[r2SCAN+rVV10] Mn3Sb4N4H10O2S8 in #2: square root of the per-axis mean-square displacement (MSD) of Mn at 298 K = 0.129 Å, square root of the per-axis mean-square displacement (MSD) of Sb at 298 K = 0.122 Å, square root of the per-axis mean-square displacement (MSD) of O at 298 K = 0.115 Å, square root of the per-axis mean-square displacement (MSD) of N at 298 K = 0.127 Å, square root of the per-axis mean-square displacement (MSD) of H at 298 K = 0.202 Å, square root of the per-axis mean-square displacement (MSD) of S at 298 K = 0.124 Å
[r2SCAN+D3(BJ)] CB4Cl6O in #160, at 3 GPa: lattice parameter a = 10.32 Å, c lattice constant = 7.053 Å, volumetric mass density = 2.174 g/cm3, avg. NN distance rNN = 1.605 Å, shortest C–X distance (X in the first shell) = 1.126 Å, largest C–ligand distance in the first coordination shell = 1.126 Å; vs experiment: CB4Cl6O (R3m) at ambient pressure: a = 11.15, c = 7.586 Å (292 K, diffraction)
[r2SCAN+rVV10] TiAl(110) grown on TlBiTe2(10-14): shortest distance across the interface = 2.67 Å, interfacial dipole = -0.08 eV
[r2SCAN+rVV10] BeMg3Se4 in #121, temperature: 300: κL along c at room temperature (r2SCAN-BTE) = 16.52 W/mK, relative increase in κph at room temperature with all elements monoisotopic (r²SCAN including dispersion forces) = 8.7 %